Simulation summary

1. Co7RhNi2 (P3m1): PBEsol+DMFT electronic heat capacity coefficient 178.3 mJ/(mol K²)
2. CuPd2O4 (Fd-3m): r2SCAN+U distance to the convex hull 132 meV/atom, density of states at the Fermi level 0.47 per eV per atom, bare Sommerfeld coefficient 7.77 mJ/(mol K²), volumetric mass density 7.01 g/cm3
3. Fe4NbV (F-43m), keeping the VReFe4 lattice: PBEsol+DMFT electronic heat capacity coefficient 47.766 mJ/(mol K²)
4. MoCs2I3Br3 (P3m1), 1/1 SL: PBEsol+DMFT electronic heat capacity coefficient 109.26 mJ/(mol K²)
5. Cu3NiPt(010) (Imm2), 3.5 Å thick film: PBEsol+DMFT electronic heat capacity coefficient 29.155 mJ/(mol K²)
6. amorphous C74H26 at 2.023 g/cm³: r2SCAN+rVV10 (remark: a learned potential made the glass) vibrational entropy at 300 K 0.657 k_B per atom, zero-point energy (ZPE) 203 meV/atom
7. Ba2InTaO6 (Fm-3m): r2SCAN, harmonic upper-to-lower edge frequency ratio of the lowest phonon band gap (r2SCAN, 1 if no gap) 1.16, E_ZPE (r2SCAN) 53.8 meV/atom, S_vib(298 K, r2SCAN) 251 J/(mol K), r2SCAN octahedral tilt mode frequency (negative if imaginary) 68 cm⁻¹
8. CrCl2 (Pnnm): r2SCAN+U phonon entropy S_ph(50 K) 14.7 J/(mol K), phonon entropy S_ph(100 K) 39.0 J/(mol K), phonon entropy S_ph(200 K) 77.4 J/(mol K), phonon entropy S_ph(298 K) 104.1 J/(mol K), phonon entropy S_ph(600 K) 154.5 J/(mol K), phonon entropy S_ph(1000 K) 192.3 J/(mol K); vs measured: standard entropy 27.56 cal/(mol K) (298 K)
9. Bi4AlGaCs4 (P21/m), element: Cs: r2SCAN, harmonic upper-to-lower edge frequency ratio of the lowest phonon band gap (r2SCAN, 1 if no gap) 1.13, E_ZPE (r2SCAN) 15.4 meV/atom, S_vib(298 K, r2SCAN) 557 J/(mol K), centroid of the Cs-projected phonon DOS calculated with r2SCAN 46 cm⁻¹, ⟨F⟩_Cs (r²SCAN) 19 N/m, 1D u_rms(Cs) at 0 K (r2SCAN) 0.0564 Å
10. CrTeS (F-43m): r2SCAN meta-GGA phonon entropy S_ph(50 K) 16.2 J/(mol K), phonon entropy S_ph(100 K) 39.3 J/(mol K), phonon entropy S_ph(200 K) 76.8 J/(mol K), phonon entropy S_ph(298 K) 103.2 J/(mol K), phonon entropy S_ph(600 K) 153.0 J/(mol K), phonon entropy S_ph(1000 K) 190.8 J/(mol K)
11. NiNbY (Pmmn): r2SCAN meta-GGA distance to the convex hull 87 meV/atom, E_coh 5.23 eV per atom, density of states at the Fermi level 0.73 per eV per atom, bare Sommerfeld coefficient 5.16 mJ/(mol K²), volumetric mass density 6.86 g/cm3
12. AlCa2Ge (Amm2): r2SCAN meta-GGA distance to the convex hull 32 meV/atom, E_coh 3.48 eV per atom, density of states at the Fermi level 0.28 per eV per atom, bare Sommerfeld coefficient 2.64 mJ/(mol K²), volumetric mass density 2.83 g/cm3
13. GaInY4O (Cmcm): r2SCAN meta-GGA distance to the convex hull 77 meV/atom, E_coh 4.81 eV per atom, density of states at the Fermi level 0.18 per eV per atom, bare Sommerfeld coefficient 3.01 mJ/(mol K²), volumetric mass density 5.44 g/cm3
14. hexagonal GaErO3: r2SCAN, quasi-harmonic to first order, at constant pressure, with the electrons' part, if any r2SCAN-calculated heat capacity Cp at 300 K 98.5 J/(mol K)
15. SbSiTe3 (R-3): r2SCAN+rVV10, harmonic, at constant volume constant-volume heat capacity at 298 K (r2SCAN, harmonic approximation) 118.0 J/(mol K)
16. ZnNi6Zr2 (C2/m): r2SCAN meta-GGA distance to the convex hull 30 meV/atom, E_coh 4.93 eV per atom, density of states at the Fermi level 0.61 per eV per atom, bare Sommerfeld coefficient 12.96 mJ/(mol K²), volumetric mass density 8.53 g/cm3
17. CsCl-type OsZr: r2SCAN meta-GGA distance to the convex hull 0.0 meV/atom, E_coh 7.53 eV per atom, density of states at the Fermi level 0.18 per eV per atom, bare Sommerfeld coefficient 0.84 mJ/(mol K²), volumetric mass density 13.33 g/cm3, spin-orbit-corrected formation energy per atom -0.614 eV per atom
18. Mo5W3 (Cmmm): r2SCAN meta-GGA distance to the convex hull 2 meV/atom, E_coh 6.51 eV per atom, density of states at the Fermi level 0.46 per eV per atom, bare Sommerfeld coefficient 8.72 mJ/(mol K²), volumetric mass density 13.6 g/cm3, spin-orbit-corrected formation energy per atom 0.002 eV per atom
19. Pu2Sc2CBi2 (I4/mmm): r2SCAN meta-GGA distance to the convex hull 0.0 meV/atom, E_coh 4.64 eV per atom, density of states at the Fermi level 1.29 per eV per atom, bare Sommerfeld coefficient 21.21 mJ/(mol K²), volumetric mass density 9.73 g/cm3, spin-orbit-corrected formation energy per atom -0.780 eV per atom
20. V2Ti, film with its surfaces parallel to the (110) planes, ~9 Å thick, outermost Ti replaced by Zr: PBEsol+DMFT electronic heat capacity coefficient 16.278 mJ/(mol K²)
21. Co7Fe9 (Pm-3m): r2SCAN, quasi-harmonic to first order, at constant pressure, with the electrons' part, if any r2SCAN-calculated heat capacity Cp at 300 K 365 J/(mol K)
22. Hf6RhPb2 (P-62m), +1% uniaxial strain along [0001]: PBEsol+DMFT electronic heat capacity coefficient 16.974 mJ/(mol K²)
23. Sc10B2Cl15 (P-1): r2SCAN meta-GGA distance to the convex hull 0.0 meV/atom, E_coh 4.72 eV per atom, density of states at the Fermi level 0.35 per eV per atom, bare Sommerfeld coefficient 22.1 mJ/(mol K²), volumetric mass density 2.89 g/cm3
24. Ga5Ir2 (C2/c): r2SCAN meta-GGA distance to the convex hull 23 meV/atom, E_coh 4.50 eV per atom, density of states at the Fermi level 0.15 per eV per atom, bare Sommerfeld coefficient 2.52 mJ/(mol K²), volumetric mass density 10.74 g/cm3, spin-orbit-corrected formation energy per atom -0.418 eV per atom
25. Mg3Ca (Fm-3m): DFT (PBEsol) softest optical mode frequency at q = 0 (negative if unstable) 166.1 cm⁻¹, orientation-averaged linear thermal expansion coefficient α_L(300 K) 24.98 ×10⁻⁶ K⁻¹, Grüneisen constant γ at 300 K 1.515, heat capacity at constant pressure (300 K) 99.40 J/(mol K), entropy at 298.15 K 138.12 J/(mol K)
26. α-B (R-3m), at a pressure of 2.5 GPa: r2SCAN meta-GGA entropy at 298.15 K 5.077 J/(mol K); vs measured: B (β, R-3m) at ambient pressure: standard entropy 5.86 J/(mol K) (298.15 K)
27. AuPt2ZnO6 (Cmmm): r2SCAN meta-GGA distance to the convex hull 72 meV/atom, E_coh 4.00 eV per atom, density of states at the Fermi level 0.25 per eV per atom, bare Sommerfeld coefficient 5.9 mJ/(mol K²), volumetric mass density 10.69 g/cm3, spin-orbit-corrected formation energy per atom -0.689 eV per atom
28. K2HgZn3F12 (C2/m): r2SCAN meta-GGA distance to the convex hull 47 meV/atom, E_coh 3.21 eV per atom, density of states at the Fermi level 0.24 per eV per atom, bare Sommerfeld coefficient 10.3 mJ/(mol K²), volumetric mass density 4.18 g/cm3, spin-orbit-corrected formation energy per atom -2.264 eV per atom
29. GaPd2Mg8 (Cm): r2SCAN meta-GGA distance to the convex hull 23 meV/atom, E_coh 2.58 eV per atom, density of states at the Fermi level 0.28 per eV per atom, bare Sommerfeld coefficient 7.2 mJ/(mol K²), volumetric mass density 3.74 g/cm3
30. InAg2Ce Heusler compound: r2SCAN meta-GGA E_coh 3.39 eV per atom, density of states at the Fermi level 0.43 per eV per atom, bare Sommerfeld coefficient 4.08 mJ/(mol K²), volumetric mass density 8.60 g/cm3
31. Co3NiSi4 (R3): r2SCAN meta-GGA softest optical mode frequency at q = 0 (negative if unstable) 193.1 cm⁻¹, orientation-averaged linear thermal expansion coefficient α_L(300 K) 8.838 ×10⁻⁶ K⁻¹, α_⊥c(300 K) 8.742 ×10⁻⁶ K⁻¹, c-axis coefficient of thermal expansion (CTE) at 300 K 9.029 ×10⁻⁶ K⁻¹, Grüneisen constant γ at 300 K 1.889, heat capacity at constant pressure (300 K) 174.56 J/(mol K)
32. Au2BaO4 (I41/a): r2SCAN meta-GGA volume V at T = 300 K 15.52 Å3/atom, density at 300 K 9.10 g/cm3, B_static 98 GPa, volumetric elastic modulus at 0 K 96 GPa, volumetric elastic modulus at 300 K 94 GPa, isobaric heat capacity at 300 K 140.7 J/(mol K); vs measured: volume 15.14 Å³/atom (diffraction)